{"compound": "zircon-type BiVO4", "expt.": "BiVO4 (C2/c): thermal conductivity = 1.74 W/(m K) (polycrystal, 96% dense, 295 K, laser flash diffusivity with DSC heat capacity)", "method": "Boltzmann equation in r2SCAN", "proportion of the phonon thermal conductivity due to interband tunnelling at 300 K in r2SCAN [%]": 23.45, "ratio of largest to smallest principal lattice thermal conductivity at 300 K from the phonon Boltzmann equation at the r²SCAN level": 1.58, "r2SCAN BTE phonon thermal conductivity κph in the direction of poorest heat conduction at 300 K [W/(m·K)]": 1.57, "mean fractional phonon linewidth ⟨Γ/ω⟩ at T = 300 K from r²SCAN [%]": 6.4, "average lattice thermal conductivity at 300 K from the Boltzmann transport equation with r2SCAN [W/(m·K)]": 1.88}